DFT results

crystal; space group; system; measured; method; remark; result
Y5Ga2Sb2; Cmce; -; -; r2SCAN+rVV10; -; atomic volume 26.5 Å³ per atom
crystalline CdZr/HfO2; -; -; -; DFT (r2SCAN); a learned potential made the glass; "metal work function after separation from the dielectric 3.517 eV; work of adhesion Wad for rigid separation 2.719 J m⁻²"
CrTiSbO6; P-421m; -; -; r2SCAN+U, with HSE06's ε∞; -; "maximum phonon frequency ω_max at Γ (with NAC) 823 cm⁻¹; static birefringence Δn(0) 1.88"
C10H12N2O2; P-1; -; -; r2SCAN+rVV10; -; "rigidity modulus 6.2 GPa; tensile modulus 16.3 GPa; lateral contraction ratio ν 0.30; density ρ 1.44 g/cm^3; bulk modulus under hydrostatic loading 13.0 GPa; A^U 8.1"
Cd4BeTe5; I-4; -; -; hybrid DFT (HSE06); -; computed bandgap 1.91 eV
Pt4Cu2In2B; I4/mmm; -; -; DFT (r2SCAN); -; heat of formation -0.36 eV/atom
LuYO2(O2); Cm; free carriers (electrons); -; HSE06+SOC; -; "Seebeck coefficient (1e+18 cm⁻³ doping, 600 K) -784 μV K⁻¹; Seebeck coefficient (1e+19 cm⁻³ doping, 600 K) -586 μV K⁻¹; Seebeck coefficient (1e+20 cm⁻³ doping, 600 K) -389 μV K⁻¹; Seebeck coefficient (1e+21 cm⁻³ doping, 600 K) -198 μV K⁻¹"
HfFeSb; P-62m; -; -; DFT (r2SCAN); -; "per-atom electron population of the occupied Sb(5p) states 3.7; occupied Sb 5p band centre relative to EF -4.72 eV"
Tl3Ba2NpS6; C2/m; -; -; r2SCAN+rVV10; -; computed bandgap 0.73 eV
NpO2(CO3); Imm2; -; -; r2SCAN+rVV10; -; "effective mass of holes in the a direction 16 m_e; hole effective mass along c 23 m_e"
Mn2Al9; C2/m; double counting: fixed, bands: r2scan, kelvin: 600; -; r2SCAN+DMFT at 600 K with a fixed double counting, paramagnetic; -; charge gap of the paramagnetic DMFT solution 0.0 eV
LaMgRh(100) surface; Pnma; top layer Mg, then La; -; DFT (r2SCAN); -; average surface stress (fxx + fyy)/2 (positive in tension) 1.6 N/m
BaMgTiF7; P21/c; -; -; hybrid DFT (HSE06); -; computed minimum direct energy gap 3.43 eV
Hf3SnO8; P2; -; Hf3SnO8 (alloy, Pbcn): static permittivity = 13 (dielectric measurement); DFT (r2SCAN); -; static k value 18.6
Cu3Mo13; Amm2; -; -; rev-vdW-DF2; -; near-Fermi-level density of states (DOS, window half-width ≈ 0.4 eV) 0.826 states/eV per atom
Cs2SrThSe4; P2/m; -; -; r2SCAN+rVV10; -; "Pugh ratio (K/G) 1.77; longitudinal acoustic velocity 3.37 km s⁻¹; transverse speed of sound 1.91 km s⁻¹; Debye sound velocity vD 2.13 km s⁻¹; characteristic Debye temperature Θ 193 K; glass limit of κ_lat 0.37 W/(m·K)"